{"formula": "Cu2AgPS4", "sg": "Pmn2_1, #31", "case": "Zn_{Cu}", "xc": "r²SCAN with HSE06 band edges", "no. of unpaired e⁻ (charge +1)": 0.00, "no. of unpaired e⁻ (charge 0)": 1, "no. of unpaired e⁻ (charge -1)": 0.00}
{"formula": "FeNbHfSi2", "sg": "C2/m, #12", "xc": "DFT-r2SCAN", "electron occupation of the 5d subshell per hafnium atom": 3.2, "Hf 5d-band center vs. EF (occupied states) [eV]": -3.00, "electron occupation of the 4d subshell per niobium atom": 4.4, "Nb 4d-band center vs. EF (occupied states) [eV]": -2.39, "electron occupation of the 3d subshell per iron atom": 7.0, "Fe 3d-band center vs. EF (occupied states) [eV]": -2.09}
{"formula": "U3Si", "sg": "I4/mcm, #140", "experiment": "volume = 19.77 Å³/atom (diffraction)", "xc": "r²SCAN+rVV10", "V/N [A^3/atom]": 18.8}
{"formula": "Al4Ca", "sg": "I4/mmm, #139", "xc": "DFT-r2SCAN", "interband contribution to ε2 at 3 eV": 22, "interband contribution to ε2 at 5 eV": 3.7}
{"formula": "Zn4Y3Si4", "sg": "Immm, #71", "xc": "DFT-r2SCAN", "Re εr at 633 nm wavelength": 2.2, "imaginary permittivity ε″ at 633 nm": 21}
{"formula": "B3PAsSb (010)", "sg": "Cm, #8", "case": "8.5 Å thick film", "xc": "SCAN", "remark": "doubtful: it includes the strain energy of another functional's geometry", "surface formation energy [J/m²]": 1.48}
{"formula": "Ag2Ga2TeSe3", "sg": "P1", "xc": "PET-OMat-S (machine-learned potential)", "Debye characteristic temperature from elastic data [K]": 165.4}
{"formula": "Mn3P2", "sg": "Pnma, #62", "xc": "DFT-r2SCAN", "first-neighbor distance r(Mn–P) [Å]": 2.34}
{"formula": "GaCoMnTi", "sg": "F-43m, #216", "case": "(001) biaxial strain, ε = -2.4%", "xc": "DFT (LDA)", "computed Eg [eV]": 0.00}
{"formula": "AlIn3P3As", "sg": "Amm2, #38", "xc": "r²SCAN+SOC", "enthalpy of formation [eV/atom]": -0.45}
{"formula": "TiCuPSe5", "sg": "P-1, #2", "case": "Ti_{i}", "xc": "r²SCAN+rVV10 with HSE06 band edges", "remark": "further charges may be stable", "E(3+/2+) - E_VBM [eV]": 0.04, "E_CBM - E(3+/2+) [eV]": 0.90}
{"formula": "Ag2BaSnS4(010) [I222] with a RuB2(100) [Pmmn] overlayer", "xc": "r²SCAN+rVV10", "minimum interfacial distance [Å]": 1.83, "interface dipole (ID) [eV]": 0.21}
{"formula": "InAlAg6Mg8", "sg": "I4/mmm, #139", "xc": "DFT-r2SCAN", "remark": "doubtful: the k-mesh, or the interpolation on it, may be too coarse", "cell parameter a [Å]": 4.657, "cell length c [Å]": 27.68}
{"formula": "Pd5YSi2", "sg": "Immm, #71", "xc": "DFT-r2SCAN", "N(EF) [per eV per atom]": 0.38}
{"formula": "SrAu2Al2", "sg": "P4/nmm", "case": "(100) surface, 4.4 Å film", "xc": "DFT-HSE06", "work function φ [eV]": 3.33}
{"formula": "Ti6SiTe2", "sg": "P-62m, #189", "xc": "DFT-r2SCAN", "first-neighbor distance r(Ti–Si) [Å]": 2.50, "first-neighbor distance r(Ti–Te) [Å]": 2.76}